{"formula": "CdO4Sr3(201) surface", "sg": "Cmmm", "xc": "DFT (r2SCAN)", "specific surface energy [J/m^2]": 0.59}
{"formula": "HfTiPtS6", "sg": "P3m1", "xc": "r2SCAN0", "calculated widest DOS gap near the Fermi level EF [eV]": 1.711, "calculated E_LUMO − E_HOMO [eV]": 1.711}
{"formula": "BaInSb", "sg": "Pnma", "xc": "r2SCAN+rVV10", "magnitude of the In quadrupole coupling constant [MHz]": 185, "highest-frequency In NQR line [MHz]": 30.5, "EFG Vzz (Sb) [×10²¹ V/m²]": 28.1, "Sb quadrupolar asymmetry parameter ηQ": 0.42, "magnitude of the Sb quadrupole coupling constant [MHz]": 370, "highest-frequency Sb NQR line [MHz]": 107}
{"formula": "monoclinic PrCuS2(001) with a tetragonal Mo5Si3(110) overlayer", "xc": "r2SCAN+rVV10", "minimum distance across the interface d_min [Å]": 2.21, "interfacial dipole shift [eV]": 0.0679}
{"formula": "delafossite YCuO2", "sg": "R-3m", "case": "Lu substituting for Y, 1 in 7", "measured": "undoped YCuO2 (phase not stated): optical gap = 3.5 eV", "xc": "DD-r2SCANH", "calculated widest DOS gap near the Fermi level EF [eV]": 4.488, "calculated E_LUMO − E_HOMO [eV]": 4.488}
{"formula": "GeYZn(11-28) surface", "sg": "P63/mmc", "xc": "DFT (r2SCAN)", "specific surface energy [J/m^2]": 1.30}
{"formula": "β-Al0.75In0.25GaO3–β-AlGaO3 heterointerface (substrate: β-Ga2O3(010))", "xc": "a dielectric-dependent hybrid + spin-orbit coupling", "remark": "this method failed a lab check: barrier for holes", "valence band offset of the first layer with respect to the second layer [eV]": 0.026}
{"formula": "Fm-3m Cs2TeCl6(110) on P31c Ge3N4(10-10)", "xc": "r2SCAN+rVV10", "work of separation [J/m^2]": 0.69, "minimum distance across the interface d_min [Å]": 2.18, "interfacial dipole shift [eV]": -0.43}
{"formula": "Cd3TeSe2", "sg": "Fdd2", "case": "(100) surface", "xc": "r2SCAN+rVV10", "specific surface energy [J/m^2]": 0.42}
{"formula": "C2HfN4", "sg": "Pbcn", "xc": "hybrid DFT (HSE06)", "calculated band gap [eV]": 3.85}
{"formula": "ordered Na0.5Li0.5CuI2", "sg": "I-42m", "xc": "r2SCAN+rVV10 shifted to the HSE06 gap", "zero-frequency electronic refractive index": 1.98, "electronic part of the relative permittivity (εel)": 3.90, "refractive index at 589 nm": 2.04, "Δn(λ → ∞)": 0.037, "589 nm birefringence": 0.048, "Abbe number": 19}
{"formula": "F", "sg": "R-3m", "case": "at 6 GPa", "xc": "PBEsol+D3", "softest optical mode frequency at q = 0 (negative if unstable) [cm-1]": 58.06}
{"formula": "BeCu4Nd", "sg": "P-6m2", "xc": "DFT (r2SCAN)", "E_f [eV per atom]": -0.12}
{"formula": "Ca5Ge3", "sg": "I4/mcm", "case": "(001) surface, ending in Ge over 2 Ca", "xc": "DFT (r2SCAN)", "work function φ [eV]": 4.43}
{"formula": "Ag14Mn2Te9", "sg": "P-1", "xc": "r2SCAN+rVV10", "E_f [eV per atom]": -0.11}
{"formula": "crystalline V3Ti on amorphous ZrO2", "xc": "DFT (r2SCAN)", "remark": "a learned potential made the glass", "work function of the separated electrode [eV]": 4.387, "unrelaxed Wad [J/m^2]": 4.530}
{"formula": "ordered Cs0.5K0.5FeI4", "sg": "C2/m", "xc": "r2SCAN+U+rVV10 shifted to the HSE06 gap", "zero-frequency electronic refractive index": 2.01, "electronic part of the relative permittivity (εel)": 4.03, "refractive index at 589 nm": 2.27, "Δn(λ → ∞)": 0.039, "589 nm birefringence": 0.073, "direct optical absorption onset E_onset at 1 μm⁻¹ [eV]": 2.31}
{"formula": "2H-MoSe2", "measured": "MoSe2 (P63/mmc): hole mass = 0.6 m_e (monolayer, 80 K, micro-ARPES)", "xc": "r2SCAN+rVV10", "conduction-band density-of-states effective mass [mₑ]": 2.0, "effective density of states in the conduction band at 300 K [per cm³]": 7.2e+19, "spacing of the two lowest CBs [eV]": 0.50, "hole effective mass mp* [mₑ]": 0.93, "DOS effective mass m*_DOS (holes) [mₑ]": 0.92, "effective valence band density of states (300 K) [per cm³]": 2.2e+19}
{"formula": "TiNb2S6", "sg": "C2/m", "xc": "r2SCAN+rVV10", "R at λ = 450 nm [%]": 22, "R at λ = 550 nm [%]": 38, "R at λ = 633 nm [%]": 42, "R at λ = 650 nm [%]": 42}
{"formula": "CuO8W2Yb", "sg": "P2/c", "case": "calculated at 600 K", "xc": "DFT (r2SCAN)", "median free path of the heat carriers [nm]": 2.7, "median speed of heat-carrying phonons [km/s]": 1.9, "thermal-conductivity-weighted median phonon lifetime [ps]": 1.6}
{"formula": "GeIn2Li2S6", "sg": "Cc", "case": "p-type carriers", "xc": "r2SCAN + spin-orbit coupling", "peak thermoelectric power factor per relaxation time at 300 K [×10¹⁰ W/(m K² s)]": 8.3, "peak thermoelectric power factor per relaxation time at 600 K [×10¹⁰ W/(m K² s)]": 18}
{"formula": "BaSe8Ti4", "sg": "R-3m", "xc": "r2SCAN+rVV10", "magnetisation μ0M [T]": 0.064, "spin polarization at the Fermi level [%]": 80}
{"formula": "Si2W2Y", "sg": "I4/mmm", "xc": "DFT (r2SCAN)", "calculated SOC-corrected band gap [eV]": 0.00}
{"formula": "yavapaiite-type BaGeO8P2", "case": "As(Ge), at the chemical potential limit most favorable to the defect", "xc": "r2SCAN with HSE06 band edges", "ΔEf(q = +1) with the Fermi energy at the VBM [eV]": -2.52, "ΔEf(q = 0) with the Fermi energy at the VBM [eV]": 1.18, "ΔEf(q = -1) with the Fermi energy at the VBM [eV]": 4.47}
{"formula": "CeN2Th", "sg": "R-3m", "xc": "DFT (r2SCAN)", "remark": "the magnetic order is undecided", "net magnetic moment μ [μB/atom]": 0.00}
{"formula": "K3CuSb2", "sg": "P21", "xc": "DFT (r2SCAN)", "E_f [eV per atom]": -0.41}
{"formula": "Ba2O6TeZn(01-12) surface", "sg": "R-3m", "case": "Ba-terminated, with O beneath, from the bulk band edges", "xc": "hybrid DFT (HSE06)", "VBM depth below vacuum [eV]": 5.50}
{"formula": "InMnPd2", "sg": "P4/mmm", "xc": "DFT (r2SCAN)", "reflection dip wavelength λ_dip [nm]": 610, "R at the reflectance dip [%]": 45}
{"formula": "MoPtTa6", "sg": "I4/mmm", "xc": "DFT (r2SCAN)", "B0 [GPa]": 230}
{"formula": "Na2Pb3S4(10-17) surface", "sg": "R-3m", "xc": "r2SCAN+rVV10", "specific surface energy [J/m^2]": 0.37}
{"formula": "O4TiZr", "sg": "P2/c", "xc": "DFT (r2SCAN)", "strongest IR peak position [cm-1]": 420, "intensity of the strongest IR band [km/mol]": 1684, "total integrated IR intensity [km/mol]": 8827, "wavenumber of the highest-lying longitudinal polar phonon [cm-1]": 829}
{"formula": "CsPo4Rb2Ta", "sg": "I-42m", "xc": "r2SCAN shifted to the HSE06 gap + spin-orbit coupling", "calculated onset energy in excess of the band gap Eg [eV]": 0.04, "direct optical absorption onset E_onset at 10 μm⁻¹ [eV]": 2.03, "direct optical absorption coefficient α at λ = 589 nm [per μm]": 12, "limiting efficiency of a 0.5-micrometre-thick solar cell based on the direct absorption spectrum [%]": 31.8}